Calculated properties

formula  space group  system  experimental value  method  MLIP harmonic C_V(298 K) [J/(mol K)]
magnesium cadmium sulfide (Mg3CdS4)  Pmn21, No. 31  -  -  a learned potential, harmonic, at constant volume, on a structure that the potential relaxed and DFT didn't  176.0
intermetallic ScGaAl2  P4/mmm, No. 123  -  -  a learned potential, harmonic, at constant volume, on a structure that the potential relaxed and DFT didn't  90.8
Li4CaZnFe4O10  P1  -  -  PET-OMat, harmonic, at constant volume, on a structure that the potential relaxed and DFT didn't  386
lithium cobalt fluoride (LiCoF4)  Cmmm, No. 65  -  -  a learned potential, harmonic, at constant volume, on a structure that the potential relaxed and DFT didn't  122.4
tungsten cobalt phosphide (WCo5P3)  Amm2, No. 38  -  -  a learned potential, harmonic, at constant volume, on a structure that the potential relaxed and DFT didn't  196.2
zinc manganese iron oxide (ZnMn4Fe2O7)  C2/m, No. 12  element: Fe  -  PET-OMat, harmonic, at constant volume, on a structure that the potential relaxed and DFT didn't  302
CaRh6P4  P-6m2  -  -  a learned potential, harmonic, at constant volume, on a structure that the potential relaxed and DFT didn't  246
rubidium barium copper carbide (RbBaCuC4)  R3m, No. 160  -  -  a learned potential, harmonic, at constant volume, on a structure that the potential relaxed and DFT didn't  142.1
K2NaI3O9  P3c1  element: K  -  a learned potential, harmonic, at constant volume, on a structure that the potential relaxed and DFT didn't  302
cesium uranate (Cs2UO4)  I4/mmm, No. 139  -  heat capacity 152.7 J/(mol K) (298.15 K, calorimetry)  PET-OMat, harmonic, at constant volume, on a structure that the potential relaxed and DFT didn't  153.3
calcium gadolinium osmium hydride (CaGdOsH6)  F-43m, No. 216  element: H  -  a learned potential, harmonic, at constant volume, on a structure that the potential relaxed and DFT didn't  108.9
sodium nickel iridium hydride (Na2NiIrH6)  Fm-3m, No. 225  element: H  -  a learned potential, harmonic, at constant volume, on a structure that the potential relaxed and DFT didn't  135
lanthanum iridium germanide (LaIrGe)  I41md, No. 109  element: Ge  -  a learned potential, harmonic, at constant volume, on a structure that the potential relaxed and DFT didn't  72.0
titanium rhenium osmium antimonide (TiReOsSb)  P4/nmm, No. 129  element: Sb  -  a learned potential, harmonic, at constant volume, on a structure that the potential relaxed and DFT didn't  93.2
Lu3Si5H  P-62m, No. 189  element: Si  -  a learned potential, harmonic, at constant volume, on a structure that the potential relaxed and DFT didn't  186.3
tolovkite (IrSbS)  -  element: Sb  -  a learned potential, harmonic, at constant volume, on a structure that the potential relaxed and DFT didn't  67.2
orthorhombic ZnGeN2  Pna21  element: Ge  -  a learned potential, harmonic, at constant volume, on a structure that the potential relaxed and DFT didn't  69.2
NaTlS2O6  R3m, No. 160  -  -  a learned potential, harmonic, at constant volume, on a structure that the potential relaxed and DFT didn't  174
ZrSeO3F2  Pnma, No. 62  -  -  a learned potential, harmonic, at constant volume, on a structure that the potential relaxed and DFT didn't  133.7
Y2Pd6B  P4/mmm  -  -  PET-MAD, harmonic, at constant volume, on a structure that the potential relaxed and DFT didn't  208.8
AgFeOBr2  P21/c  -  -  a learned potential, harmonic, at constant volume, on a structure that the potential relaxed and DFT didn't  112.5
KRhTe2  P-3m1  element: Te  -  a learned potential, harmonic, at constant volume, on a structure that the potential relaxed and DFT didn't  96.0
bismuth aluminum chromium oxide (Bi2Al2Cr2O9)  Pbam, No. 55  -  -  a learned potential, harmonic, at constant volume, on a structure that the potential relaxed and DFT didn't  268
bismuth sodium titanate (NaBiTi2O6)  P1, No. 1  -  -  a learned potential, harmonic, at constant volume, on a structure that the potential relaxed and DFT didn't  196